* Ti3Ni4Bi4 (I-42m): r²SCAN per-axis rms displacement of Ti atoms from equilibrium at 298 K 0.073 Å, per-axis rms displacement of Ni atoms from equilibrium at 298 K 0.076 Å, per-axis rms displacement of Bi atoms from equilibrium at 298 K 0.074 Å
* LiPa9O20 (P-1, triclinic): r²SCAN saturation magnetisation μ_0M_s 0.17 T, spin polarisation P(EF) 100 %
* ordered MnSn0.5Ge0.5 (Pmmn, orthorhombic): r²SCAN magnetic moment 1.57 μB per atom
* Cu3Cd3GaSe6 (P213, cubic), temperature: 300: Boltzmann equation in PET-MAD, on a structure that the potential relaxed and DFT didn't avg. phonon linewidth/frequency (300 K, BTE, ML potential) 10.17 %
* TiTa3B8 (P6/mmm, hexagonal): r²SCAN stiffness matrix element C11 649 GPa, stiffness matrix element C12 111 GPa, stiffness matrix element C13 186 GPa, stiffness matrix element C33 461 GPa, stiffness matrix element C44 244 GPa
* amorphous Ge79Bi21 oxide: r2SCAN+rVV10 (remark: a learned potential made the glass) amorphous limit of thermal conductivity (Cahill–Pohl) at 300 K 0.64 W m-1 K-1, Cahill–Pohl κ_min(T → ∞) 0.67 W m-1 K-1, longitudinal sound velocity vl 3.50 km s⁻¹, transverse sound velocity 2.00 km s⁻¹
* YRh2Ga3 (P6/mmm, hexagonal): r²SCAN minimum rhodium–gallium bond distance d_min 2.56 Å, minimum yttrium–rhodium bond distance d_min 3.09 Å
* Cs2KAlH6 (Fm-3m, cubic): TASK (remark: doubtful) directionally averaged hole effective mass (harmonic mean) 7.603 mₑ
* LiLuRhSb (F-43m, cubic): r²SCAN theoretical electronic band gap 0.77 eV
* KLaFeAmO6 (F-43m, cubic): r2SCAN+U minimum iron–oxygen bond distance d_min 1.97 Å, minimum americium–oxygen bond distance d_min 2.10 Å, minimum potassium–oxygen bond distance d_min 2.88 Å, minimum lanthanum–oxygen bond distance d_min 2.88 Å
* Ag2InGaTe4 (I-4, tetragonal): HSEsol theoretical lowest direct bandgap 1.10 eV, volumetric mass density 6.05 g/cm3, energy above the convex hull of competing phases 1 meV atom⁻¹; vs expt.: AgGa0.5In0.5Te2 (alloy, I-42d): band gap = 1.16 eV (film, 295 K, optical absorption edge)
* Ni3RhAs8 (P2/m): r²SCAN volume-normalised absorption cross-section of a small spherical particle in water over 400–700 nm 9.0 μm²/μm³, volume-normalised absorption cross-section of a small spherical particle in water over 700–1350 nm 3.9 μm²/μm³
* ZnCo3Fe8O16 (P-4m2): r2SCAN+U saturation magnetisation μ_0M_s 1.20 T
* Ac3Ni2ScO9 (P-3m1, trigonal): HSE theoretical bandgap Eg for a single spin orientation 4.37 eV
* Sr2AuP (P21/m, monoclinic): r2SCAN+rVV10 n(Au 5d) per atom summed over filled states 9.8, occupied Au 5d band center relative to the valence band maximum -3.88 eV, n(P 3p) per atom summed over filled states 4.8, occupied P 3p band center relative to the valence band maximum -1.21 eV
* KBe2B3O7 (C2/c): r²SCAN volume per atom 10.7 Å^3/atom; vs expt.: volume = 10.75 Å³/atom (293 K, diffraction)
* Co4Ag3Al (Cm, monoclinic), no spin: DFT-LDA DOS within ~0.2 eV of EF 1.425 states/eV per atom
* Zr2Rh5Ir (Pbam, orthorhombic): r²SCAN (remark: metallic, and in good metals electrons carry most of the heat) bulk-to-shear modulus ratio 1.87, compressional wave velocity 5.82 km s⁻¹, transverse elastic wave velocity vt 3.25 km s⁻¹, mean sound speed 3.61 km s⁻¹, θ_Debye 434 K, minimum lattice thermal conductivity κ_min 1.1 W m-1 K-1
* Li2BaGeO4 (I-42m, tetragonal): GW (G₀W₀@r2SCAN) theoretical electronic band gap 6.18 eV
* ZrTiTe3 (P21/m, monoclinic): r2SCAN+rVV10 unsigned on-site spin magnetic moment (Ti, w/ SOC) 0.77 μB
* C3H7N11O2 (Cc, monoclinic): r2SCAN+rVV10 energy above the hull (EAH) 422 meV atom⁻¹, cohesive energy 4.23 eV/atom, volumetric mass density 1.82 g/cm3
* ordered MgTe0.5Se0.5 (I-42d, tetragonal), aluminum replacing magnesium, in the growth that favours it most: r2SCAN+rVV10 with HSE06 band edges (remark: further charges may be stable) formation energy ΔEf with the Fermi level at the center of the bandgap 0.03 eV
* Sr2CeSnO6 (P21/c, monoclinic): r2SCAN + spin-orbit coupling valence-band spin splitting 0.00 meV, spin-splitting parameter α of the valence band 0.00 eV Å, spin splitting of the conduction band 0.00 meV, coefficient α of the linear-in-k spin splitting in the conduction band 0.00 eV Å
* Mg2Ga (P-62m, hexagonal): r²SCAN Ga 4s partial density of states at the Fermi level per eV per Ga atom 0.061, Ga 4p partial density of states at the Fermi level per eV per Ga atom 0.53
* HfZr3Ge2C2 (P3m1, trigonal): HSE theoretical electronic band gap 0.00 eV
* Ni8Au (I4/mmm, tetragonal): r²SCAN magnetic moment 0.65 μB per atom
* Ge3SbSe6 (P21/m): r2SCAN+rVV10 stiffness matrix element C44 4.5 GPa, stiffness matrix element C55 6.5 GPa, stiffness matrix element C66 17.1 GPa, stiffness matrix element C15 3.0 GPa, stiffness matrix element C25 2.0 GPa, stiffness matrix element C35 -0.8 GPa
* Nb2WAu (Cmmm, orthorhombic): r²SCAN unscreened free-electron (Drude) plasma energy 5.86 eV, unscreened plasma energy (minimum over polarisation directions) 4.65 eV, energy of the lowest plasmon mode 10.89 eV, negative of the ratio of the real to the imaginary part of the permittivity at 633 nm 0.16, absorptance averaged over the solar spectrum in the opaque limit 35 %, fraction of daylight transmitted by a 10-nm-thick film 16 %
* KTlS4 (P1): r2SCAN+rVV10 shifted to the HSE06 gap RI (long-wavelength limit) 2.57, ε∞ 6.61, refractive index at 589 nm 2.69, static electronic birefringence 0.508, birefringence at a wavelength of 589 nm 0.754, direct absorption onset at α = 1 μm⁻¹ 1.26 eV
* C12H16O3 (P21, monoclinic): r2SCAN+rVV10 volume per atom 8.2 Å^3/atom
* Hf2PTe (P63/mmc): r²SCAN unscreened free-electron (Drude) plasma energy 4.20 eV, unscreened plasma energy (minimum over polarisation directions) 3.03 eV, energy of the lowest plasmon mode 19.22 eV, negative of the ratio of the real to the imaginary part of the permittivity at 633 nm 0.05, absorptance averaged over the solar spectrum in the opaque limit 49 %, fraction of daylight transmitted by a 10-nm-thick film 43 %
* C16H14MnN8 (P21/c): r2SCAN+rVV10 volume per atom 10.6 Å^3/atom